Computed values

[r²SCAN] monoclinic Sc2MnMg2S6 (#12): entropy of lattice vibrations at 50 K = 18 J/(mol K), entropy of lattice vibrations at 100 K = 77 J/(mol K), entropy of lattice vibrations at 200 K = 204 J/(mol K), entropy of lattice vibrations at 298 K = 298 J/(mol K), entropy of lattice vibrations at 600 K = 480 J/(mol K), entropy of lattice vibrations at 1000 K = 618 J/(mol K)
[r²SCAN] tetragonal Sc3MgS4 (#139): convex hull distance ΔE_hull = 53 meV/atom, cohesive energy = 5.16 eV per atom, N(EF) = 0.36 per eV per atom, bare Sommerfeld coefficient = 6.72 mJ/(mol K²), ρ = 3.37 g/cm^3
[r²SCAN] Zr2AgC (R-3m): convex hull distance ΔE_hull = 73 meV/atom, cohesive energy = 5.98 eV per atom, N(EF) = 0.61 per eV per atom, bare Sommerfeld coefficient = 5.76 mJ/(mol K²), ρ = 7.21 g/cm^3
[r²SCAN] rhombohedral Al5Zn12Ca2 (#166): convex hull distance ΔE_hull = 32 meV/atom, cohesive energy = 2.28 eV per atom, N(EF) = 0.23 per eV per atom, bare Sommerfeld coefficient = 10.5 mJ/(mol K²), ρ = 5.34 g/cm^3
[PBEsol+DMFT] PtV2S6 (C2/m), at 6 GPa: electronic specific-heat coefficient γ = 4.563 mJ/(mol K²)
[r2SCAN+rVV10] cubic Cr2AgTe4 (#227): constant-volume heat capacity (Cv, 50 K) = 71.4 J/(mol K), constant-volume heat capacity (Cv, 100 K) = 126.7 J/(mol K), constant-volume heat capacity (Cv, 200 K) = 159.6 J/(mol K), constant-volume heat capacity (Cv, 298 K) = 167.3 J/(mol K), constant-volume heat capacity (Cv, 600 K) = 172.9 J/(mol K), constant-volume heat capacity (Cv, 1000 K) = 173.6 J/(mol K)
[r²SCAN] rhombohedral ordered W0.875Mo0.125 (#166): convex hull distance ΔE_hull = 0.0 meV/atom, cohesive energy = 7.68 eV per atom, N(EF) = 0.37 per eV per atom, bare Sommerfeld coefficient = 0.88 mJ/(mol K²), ρ = 18.08 g/cm^3, formation energy with SOC = -0.001 eV per atom
[PBEsol+DMFT] hexagonal RuSc6Se2 (#189), under 6 GPa pressure: electronic specific-heat coefficient γ = 16.857 mJ/(mol K²)
[r2SCAN+rVV10] monoclinic Sr8SbP4 (#12): convex hull distance ΔE_hull = 138 meV/atom, cohesive energy = 3.62 eV per atom, N(EF) = 0.12 per eV per atom, bare Sommerfeld coefficient = 3.8 mJ/(mol K²), ρ = 2.96 g/cm^3, formation energy with SOC = -1.121 eV per atom
[r²SCAN] orthorhombic Al2Ga4Ca (#63): convex hull distance ΔE_hull = 44 meV/atom, cohesive energy = 3.20 eV per atom, N(EF) = 0.30 per eV per atom, bare Sommerfeld coefficient = 4.90 mJ/(mol K²), ρ = 4.46 g/cm^3
[r²SCAN] hexagonal Zr6BBi2 (#189): convex hull distance ΔE_hull = 0.0 meV/atom, cohesive energy = 5.47 eV per atom, N(EF) = 0.32 per eV per atom, bare Sommerfeld coefficient = 6.84 mJ/(mol K²), ρ = 8.40 g/cm^3, formation energy with SOC = -0.463 eV per atom
[r²SCAN] tetragonal Al2AuZr (#123): convex hull distance ΔE_hull = 33 meV/atom, cohesive energy = 4.68 eV per atom, N(EF) = 0.39 per eV per atom, bare Sommerfeld coefficient = 3.68 mJ/(mol K²), ρ = 8.17 g/cm^3, formation energy with SOC = -0.621 eV per atom
[PBEsol+DMFT] TiInSb (P4/nmm): electronic specific-heat coefficient γ = 9.006 mJ/(mol K²)
[r2SCAN+rVV10] MgHo2Se4 spinel: entropy of lattice vibrations at 50 K = 37.1 J/(mol K), entropy of lattice vibrations at 100 K = 102.2 J/(mol K), entropy of lattice vibrations at 200 K = 201.6 J/(mol K), entropy of lattice vibrations at 298 K = 266.7 J/(mol K), entropy of lattice vibrations at 600 K = 385.7 J/(mol K), entropy of lattice vibrations at 1000 K = 473.9 J/(mol K)
[r2SCAN+rVV10] monoclinic CsYSeO3Cl2 (#14): constant-volume heat capacity (Cv, 50 K) = 64.0 J/(mol K), constant-volume heat capacity (Cv, 100 K) = 108.8 J/(mol K), constant-volume heat capacity (Cv, 200 K) = 149.6 J/(mol K), constant-volume heat capacity (Cv, 298 K) = 168.8 J/(mol K), constant-volume heat capacity (Cv, 600 K) = 189.6 J/(mol K), constant-volume heat capacity (Cv, 1000 K) = 195.2 J/(mol K)
[r²SCAN] orthorhombic Al6Pt5Ca3 (#59): convex hull distance ΔE_hull = 18 meV/atom, cohesive energy = 5.06 eV per atom, N(EF) = 0.43 per eV per atom, bare Sommerfeld coefficient = 14.1 mJ/(mol K²), ρ = 8.22 g/cm^3, formation energy with SOC = -1.028 eV per atom
[r²SCAN] tetragonal calcium tungstate (CaWO4) (#141): softest optical mode frequency at q = 0 (negative if unstable) = 69.89 cm-1, mean linear expansion coefficient α at room temperature = 7.061 ppm/K, Grüneisen parameter at room temperature = 0.826, Cp at room temperature = 114.66 J/(mol K), entropy at 298.15 K = 139.08 J/(mol K); vs experimental value: CaWO4 (I41/a): standard entropy = 126.4 J/(mol K) (298.15 K, evaluated compilation); CaWO4 (scheelite, I41/a): linear thermal expansion coefficient = 14.1 10⁻⁶/K (polycrystal, 298 to 1123 K, dilatometry); CaWO4 (tetragonal, I41/a): Grüneisen parameter = 1.248 (293 K, Hill average of single-crystal elastic constants), heat capacity = 110 J/(mol K)
[PBEsol+DMFT] trigonal Si3NbHf2N6 (#156): electronic specific-heat coefficient γ = 7.97 mJ/(mol K²)
[r2SCAN+rVV10] trigonal tungsten sulfoselenide (WSeS) (#164): entropy of lattice vibrations at 50 K = 6.0 J/(mol K), entropy of lattice vibrations at 100 K = 21.6 J/(mol K), entropy of lattice vibrations at 200 K = 54.0 J/(mol K), entropy of lattice vibrations at 298 K = 78.9 J/(mol K), entropy of lattice vibrations at 600 K = 128.1 J/(mol K), entropy of lattice vibrations at 1000 K = 165.6 J/(mol K)
[PBEsol+DMFT] monoclinic Al6Pt3Ni2Co (#6): electronic specific-heat coefficient γ = 18.19 mJ/(mol K²)
[r2SCAN+rVV10] Ca2MgBi2 (Cmc21): entropy of lattice vibrations at 50 K = 37.5 J/(mol K), entropy of lattice vibrations at 100 K = 88.5 J/(mol K), entropy of lattice vibrations at 200 K = 161.0 J/(mol K), entropy of lattice vibrations at 298 K = 208.0 J/(mol K), entropy of lattice vibrations at 600 K = 293.0 J/(mol K), entropy of lattice vibrations at 1000 K = 356.5 J/(mol K)
[r²SCAN] V5Re4 (I4/mmm): convex hull distance ΔE_hull = 45 meV/atom, cohesive energy = 6.33 eV per atom, N(EF) = 0.48 per eV per atom, bare Sommerfeld coefficient = 10.17 mJ/(mol K²), ρ = 13.39 g/cm^3, formation energy with SOC = -0.368 eV per atom
[harmonic phonons (r2SCAN, with PBEsol+U's Born charges)] orthorhombic Mn3O6H (#62): upper-to-lower edge frequency ratio of the lowest phonon band gap (r2SCAN, 1 if no gap) = 4.54, zero-point energy (ZPE) calculated with r2SCAN = 100.7 meV/atom, r2SCAN phonon entropy Sph(298 K) = 134 J/(mol K), constant-volume heat capacity at 298 K (r2SCAN, harmonic approximation) = 167 J/(mol K), volumetric lattice heat capacity CV/V at 298 K from r2SCAN harmonic phonons = 2.949 MJ/(m³·K)
[PBEsol+DMFT] tetragonal Cr12La (#139): electronic specific-heat coefficient γ = 36.98 mJ/(mol K²)
[r²SCAN] hexagonal In3Pd2Hf3 (#189): convex hull distance ΔE_hull = 15 meV/atom, cohesive energy = 4.82 eV per atom, N(EF) = 0.58 per eV per atom, bare Sommerfeld coefficient = 10.88 mJ/(mol K²), ρ = 11.33 g/cm^3, formation energy with SOC = -0.510 eV per atom
[r²SCAN] cubic Zn2Ag2F7 (#227): convex hull distance ΔE_hull = 11 meV/atom, cohesive energy = 3.33 eV per atom, N(EF) = 0.23 per eV per atom, bare Sommerfeld coefficient = 6.1 mJ/(mol K²), ρ = 5.71 g/cm^3
[r²SCAN] orthorhombic V2Ta3B6 (#65): convex hull distance ΔE_hull = 16 meV/atom, cohesive energy = 7.25 eV per atom, N(EF) = 0.28 per eV per atom, bare Sommerfeld coefficient = 7.4 mJ/(mol K²), ρ = 10.84 g/cm^3, formation energy with SOC = -0.855 eV per atom
[r²SCAN] SrPdTeO6 (P312): constant-volume heat capacity (Cv, 50 K) = 27.0 J/(mol K), constant-volume heat capacity (Cv, 100 K) = 66.6 J/(mol K), constant-volume heat capacity (Cv, 200 K) = 127.8 J/(mol K), constant-volume heat capacity (Cv, 298 K) = 165.6 J/(mol K), constant-volume heat capacity (Cv, 600 K) = 206.1 J/(mol K), constant-volume heat capacity (Cv, 1000 K) = 217.8 J/(mol K)
[r2SCAN+rVV10] amorphous In12Te71S11Se6 (remark: a learned potential made the glass; the alloy has partly unmixed): phonon entropy at room temperature = 5.77 k_B per atom, vibrational zero-point energy = 19.8 meV/atom
[r²SCAN] monoclinic Zn2Au5Ag5 (#12): convex hull distance ΔE_hull = 22 meV/atom, cohesive energy = 2.97 eV per atom, N(EF) = 0.26 per eV per atom, bare Sommerfeld coefficient = 7.3 mJ/(mol K²), ρ = 13.59 g/cm^3, formation energy with SOC = -0.106 eV per atom
[r²SCAN] tetragonal Pt5NiV4 (#123): convex hull distance ΔE_hull = 65 meV/atom, cohesive energy = 5.72 eV per atom, N(EF) = 0.76 per eV per atom, bare Sommerfeld coefficient = 17.9 mJ/(mol K²), ρ = 14.76 g/cm^3, formation energy with SOC = -0.537 eV per atom
[r2SCAN+U] tetragonal FeNiZnF6 (#102): constant-volume heat capacity (Cv, 50 K) = 30.6 J/(mol K), constant-volume heat capacity (Cv, 100 K) = 90.9 J/(mol K), constant-volume heat capacity (Cv, 200 K) = 162.9 J/(mol K), constant-volume heat capacity (Cv, 298 K) = 191.7 J/(mol K), constant-volume heat capacity (Cv, 600 K) = 215.1 J/(mol K), constant-volume heat capacity (Cv, 1000 K) = 221.4 J/(mol K)